Task: estimate the PBE result for rock-salt LiCl (Fm-3m).
Answer: mean atomic volume 17.1 Å^3/atom
Experimentally, it has a volume of 17.00 Å³/atom (diffraction).

Task: estimate the r2SCAN result for rhombohedral Li$_{2}$ZnO$_{2}$ (R$\bar{3}$m, rhombohedral).
Answer: mean atomic volume 11.3 Å^3/atom

Task: estimate the r2SCAN result for hexagonal Fe$_{3}$Sn.
Answer: mean atomic volume 14.2 Å^3/atom
As measured, it has a volume of 13.98 Å³/atom (diffraction).

Task: estimate the r2SCAN result for monoclinic ZnBeAlF$_{7}$ (P2$_{1}$/m, monoclinic).
Answer: mean atomic volume 12.1 Å^3/atom

Q: What does r2SCAN give for zincblende beryllium sulfide (F$\bar{4}$3m, cubic)?
A: The mean atomic volume is 14.5 Å^3/atom.

Task: estimate the r2SCAN result for orthorhombic TaMoS$_{4}$ (Pmm2, orthorhombic).
Answer: mean atomic volume 21.6 Å^3/atom

Task: estimate the PBEsol result for rhombohedral Li$_{3}$Ga$_{2}$ (R$\bar{3}$m, rhombohedral).
Answer: mean atomic volume 14.6 Å^3/atom
In experiments on it, the volume is 15.30 Å³/atom (diffraction).

Q: What does r2SCAN give for hexagonal Mn$_{3}$Cu$_{3}$SiP$_{2}$ (P$\bar{6}$2m, hexagonal)?
A: The mean atomic volume is 13.2 Å^3/atom.

Task: estimate the PET-OMAD-S (machine-learned potential) result for CaMg2Sb2 (P-3m1) (at 3 GPa).
Answer: mean atomic volume 25.9 Å^3/atom
Experiment gives CaMg2Sb2 (P-3m1) at ambient pressure a volume of 28.51 Å³/atom (diffraction).

Task: estimate the HSE06+D3 result for rhombohedral K$_{2}$CaGe$_{2}$Te$_{2}$O$_{12}$ (R$\bar{3}$, rhombohedral).
Answer: mean atomic volume 12.9 Å^3/atom

Q: What does LDA give for rhombohedral carbon (R$\bar{3}$m, rhombohedral) ((0001)-plane biaxial strain: -3%)?
A: The mean atomic volume is 8.3 Å^3/atom.
In the lab, unstrained C (Fd-3m) shows a volume of 5.67 Å³/atom (323 K, diffraction).

Q: What does r2SCAN+U give for NiCoF5 (C2)?
A: The mean atomic volume is 11.3 Å^3/atom.

Task: estimate the PBE result for trigonal CrTiHfN$_{3}$ (P3m1, trigonal) ((0001)-plane biaxial strain: +2%).
Answer: mean atomic volume 10.2 Å^3/atom

Q: What does PBEsol give for B3 beryllium telluride ((001)-plane biaxial strain: +0.75%)?
A: The mean atomic volume is 22.3 Å^3/atom.

Task: estimate the r2SCAN+U result for Cs2VO3 (Cmcm).
Answer: mean atomic volume 19.4 Å^3/atom

Task: estimate the r2SCAN+U result for monoclinic AgNi$_{3}$Cl$_{8}$ (P2/m, monoclinic).
Answer: mean atomic volume 22.0 Å^3/atom

Q: What does r2SCAN give for tetragonal Fe$_{3}$CuBe$_{2}$Si$_{2}$ (P$\bar{4}$m2, tetragonal)?
A: The mean atomic volume is 10.1 Å^3/atom.

Task: estimate the PBEsol result for rhombohedral InScAl$_{2}$N$_{4}$ (R$\bar{3}$m, rhombohedral).
Answer: mean atomic volume 10.1 Å^3/atom

Q: What does r2SCAN give for tetragonal sodium bis(oxalato)borate (I$\bar{4}$2m, tetragonal)?
A: The mean atomic volume is 11.8 Å^3/atom.
When NaBC4O8 (Cmcm) is measured, the volume is 11.74 Å³/atom (295 K, diffraction).

Q: What does PBEsol give for orthorhombic Ga$_{3}$PSb$_{2}$ (Imm2, orthorhombic)?
A: The mean atomic volume is 25.4 Å^3/atom.

Q: What does PBE give for cubic LaIn$_{3}$ (Pm$\bar{3}$m, cubic)?
A: The mean atomic volume is 27.6 Å^3/atom.

Task: estimate the PET-OMAD-S (machine-learned potential) result for IrPd (P4/mmm).
Answer: mean atomic volume 14.2 Å^3/atom

Q: What does LDA give for body-centered cubic vanadium?
A: The mean atomic volume is 12.6 Å^3/atom.
Measurements on it find a volume of 13.78 Å³/atom (diffraction).

Task: estimate the PBE result for cubic K$_{4}$IBr$_{3}$ (Pm$\bar{3}$m, cubic).
Answer: mean atomic volume 40.0 Å^3/atom